1. HfLu2O5 [P-1, No. 2]: r2SCAN density ρ 9.81 g/cm^3, cohesive energy per atom 7.49 eV per atom
2. ordered Mg0.6Zn0.4O [Immm, No. 71], (010) surface, slab thickness = 8.5 Å: HSE06@PBE VBM depth below vacuum 6.53 eV
3. La2MgMnNi8 [I-42d]: r2SCAN net magnetic moment μ 0.54 μB per atom
4. GeSeV6 [Pm-3, No. 200]: PBE net magnetic moment μ 0.00 μB per atom
5. PtAg3 [Pm-3m]: isotropic Eliashberg theory in r2SCAN isotropic Eliashberg T_c (r2SCAN) 0.0 K
6. Fe3Si2 [Pnma, No. 62]: r2SCAN density ρ 6.02 g/cm^3, energy above the convex hull of competing phases 91 meV atom⁻¹, cohesive energy per atom 4.82 eV per atom, N(E_F) 0.46 per eV per atom
7. Mg6CoGe2H7 [P-3m1]: r2SCAN ΔE_f -0.20 eV per atom
8. niobium metal (Nb), under 10 GPa pressure: PBEsol theoretical E_g 0.00 eV [experiment: Nb (Im-3m) at ambient pressure: band gap = 0 eV (a metal, no gap)]
9. BeI3Y3 [P-31m, No. 162]: r2SCAN ΔE_f -0.89 eV per atom
10. Na3SbSe3 [P2_13, No. 198]: r2SCAN+rVV10 orientation-averaged dn/dp 66.31 10⁻³ per GPa, largest stress-optical coefficient 27.86 per TPa, highest AO figure of merit for longitudinal acoustic waves 124.71 10⁻¹⁵ s³/kg, maximum Brillouin figure of merit n⁷p²/(ρv) 1949 10⁻⁹ m² s/kg
11. LaYTc4Si4 [P4/mmm]: r2SCAN (remark: the magnetic order is undecided) largest atomic magnetic moment 0.32 Bohr magnetons, saturation magnetization 0.00 T, abs((N_↑ − N_↓)/(N_↑ + N_↓)) at E_F 0.0 %, energy change from FM to the most stable non-FM ordering -1 meV per magnetic atom
12. γ-MoC [P-6m2]: PBEsol volume per atom 10.2 Å3/atom
13. K2NiBrCl4 [P4/mmm]: r2SCAN+U+rVV10 density ρ 2.66 g/cm^3, energy above the convex hull of competing phases 154 meV atom⁻¹
14. Bi2Ca4O [I4/mmm, No. 139], (100) surface, slab thickness = 4.7 Å: PBEsol theoretical E_g 0.66 eV
15. D022 TiAl3 [I4/mmm], at 3 GPa: r2SCAN volume per atom 15.3 Å3/atom
16. CaN2Sn [R-3m, No. 166]: r2SCAN density ρ 5.94 g/cm^3, energy above the convex hull of competing phases -85 meV atom⁻¹, cohesive energy per atom 4.33 eV per atom
17. ordered K0.5Li0.5NbO3 [P-3, No. 147]: r2SCAN+rVV10 net magnetic moment μ 0.00 μB per atom
18. scheelite-type sodium rhenate(VII): CHGNet 0.3.0 (machine-learned potential) volume per atom 14.9 Å3/atom
19. Br2NO2Rb3 [P1, No. 1], gap: HSE06, wavelength: 589, thickness: 500: an independent-particle absorption spectrum (r2SCAN+rVV10, shifted to HSE06's gap) theoretical absorption onset relative to the band gap 0.14 eV, n(589 nm) 1.56, birefringence at a wavelength of 589 nm 0.104
20. monoclinic germanium monoarsenide [C2/m, No. 12]: r2SCAN with independent particles and optB86b-vdW's gap high-frequency dielectric constant ε_∞ in the independent-particle approximation 18.34, variation of the optical absorption onset with polarisation 0.48 eV
21. rock-salt TlCl [Fm-3m]: PBE volume per atom 34.7 Å3/atom [experiment: TlCl (Pm-3m): volume = 29.68 Å³/atom (diffraction)]
22. ClSSm [Pmmn, No. 59]: r2SCAN+rVV10 ΔE_f -2.52 eV per atom
23. ordered Hf0.25Zr0.5Ti0.25O2 [P2/m, No. 10], biaxial ε_∥ = -1%, (001) plane: PBE0 theoretical minimum direct energy gap 4.856 eV
24. beta-tin germanium [I4_1/amd, No. 141]: GFN1-xTB (tight binding) volume per atom 19.2 Å3/atom [experiment: Ge (Fd-3m): volume = 22.63 Å³/atom (diffraction)]